{"formula": "Ta₃Ga", "sg": "Pm3̄n, No. 223", "xc": "RPBE", "density of states within about 0.2 eV of the Fermi energy [states/eV per atom]": 1.410}
{"formula": "AlBP₂", "sg": "P4̄m2, No. 115", "case": "uniaxially strained by +2% along [100], zero transverse strain", "xc": "GGA-PBEsol", "average distance from each atom to its closest neighbor [angstrom]": 2.120, "d_min(B–first shell) [angstrom]": 2.046, "maximum distance from B to its first-shell neighbors [angstrom]": 2.070}
{"formula": "SrGaGeH", "sg": "P3m1, No. 156", "case": "+0.5% isotropic strain within the (0001) plane", "xc": "GGA-PBEsol", "elastic stiffness c33 [GPa]": 64.13, "elastic stiffness c44 [GPa]": 42.10, "strain energy per atom [meV/atom]": 0.376, "direction-averaged in-plane stress σ_ip (positive for tension) [GPa]": 0.752, "Hill-averaged Poisson ratio": 0.174, "polycrystalline P-wave velocity [km/s]": 4.556}
{"formula": "NaIr₂Si₂", "sg": "I4/mmm, No. 139", "xc": "r²SCAN", "cell volume per atom [A^3/atom]": 16.2}
{"formula": "rock-salt SnAs", "sg": "Fm-3m", "xc": "r2SCAN+rVV10", "bulk modulus of elasticity [GPa]": 76, "G-modulus [GPa]": 44, "E-modulus [GPa]": 110}
{"formula": "CuMnVS4", "sg": "P-42c", "xc": "r²SCAN", "density [g/cm³]": 2.80, "cohesive energy of the solid [eV atom⁻¹]": 4.19}
{"formula": "RbBrO₃", "sg": "R3m, No. 160", "xc": "r²SCAN", "density [g/cm³]": 3.94, "energy above the lowest-energy combination of other phases [meV/atom]": 134, "cohesive energy of the solid [eV atom⁻¹]": 2.80}
{"formula": "RbNa₂I₃", "sg": "P3̄m1, No. 164", "xc": "GGA-PBE", "density [g/cm³]": 3.54, "energy above the lowest-energy combination of other phases [meV/atom]": 18, "cohesive energy of the solid [eV atom⁻¹]": 2.49}
{"formula": "ordered AlP₀.₆As₀.₄", "sg": "R3m, No. 160", "xc": "GGA-PBEsol", "calculated E_g^dir [eV]": 2.126}
{"formula": "rock-salt LiH", "experimental value": "highest zone-centre phonon = 592.4 cm⁻¹", "xc": "LDA", "remark": "without LO-TO splitting", "highest Γ-point phonon frequency [cm-1]": 649}
{"formula": "CoF₄", "sg": "P2₁/c, No. 14", "xc": "PBE+U", "density [g/cm³]": 2.98}
{"formula": "La₂GeI₂", "sg": "R3̄m, No. 166", "xc": "r2SCAN+D4", "calculated E_g (freestanding monolayer) [eV]": 0.66}
{"formula": "ThRu₃B₂", "sg": "P6/mmm, No. 191", "experimental value": "band gap = 0 eV (a metal, no gap)", "xc": "r²SCAN", "calculated E_g [eV]": 0.00}
{"formula": "CaYGa₂Si₂", "sg": "P6̄m2, No. 187", "xc": "r²SCAN", "density [g/cm³]": 4.37, "energy above the lowest-energy combination of other phases [meV/atom]": 34, "cohesive energy of the solid [eV atom⁻¹]": 4.14, "density of states at the Fermi level [per eV per atom]": 0.28}
{"formula": "TlPt₂O₄", "sg": "P1̄, No. 2", "xc": "r²SCAN", "net spin moment [Bohr magnetons per atom]": 0.00}
{"formula": "AcPt₂", "sg": "I4₁/amd, No. 141", "xc": "r²SCAN", "density [g/cm³]": 13.81, "cohesive energy of the solid [eV atom⁻¹]": 6.07, "density of states at the Fermi level [per eV per atom]": 0.437}
{"formula": "L12 ScAl3", "sg": "Pm-3m", "case": "at 2.5 GPa", "xc": "PET-MAD-S 1.6 (machine-learned potential)", "wavenumber of the lowest-lying optical phonon at the Brillouin zone centre (negative if imaginary) [cm-1]": 248.9}
{"formula": "La₂Co", "sg": "P3̄m1, No. 164", "xc": "r²SCAN", "cell volume per atom [A^3/atom]": 30.4}
{"formula": "BaCa₂Sb₂", "sg": "P3̄m1, No. 164", "xc": "r2SCAN+rVV10", "density [g/cm³]": 3.98, "energy above the lowest-energy combination of other phases [meV/atom]": -34, "cohesive energy of the solid [eV atom⁻¹]": 3.73}
{"formula": "Pt₂Ga₃", "sg": "P3̄m1, No. 164", "case": "same cell size and shape as Ni₂Ga₃", "xc": "r²SCAN", "calculated E_g [eV]": 0.00}
{"formula": "S₃Cl", "sg": "P1̄, No. 2", "xc": "r2SCAN+D4", "E_form [eV atom⁻¹]": -0.01}
{"formula": "HfTiS₂Se₂", "case": "nanosheet", "xc": "GGA-PBE", "remark": "doubtful", "density of states within about 0.2 eV of the Fermi energy [states/eV per atom]": 0.117}
{"formula": "NaZnAlN₂", "sg": "P3m1, No. 156", "xc": "r2SCANh", "E_form [eV atom⁻¹]": -0.66}
{"formula": "CaCoO2", "sg": "P21/m", "xc": "r²SCAN", "calculated minimum direct band gap [eV]": 1.17}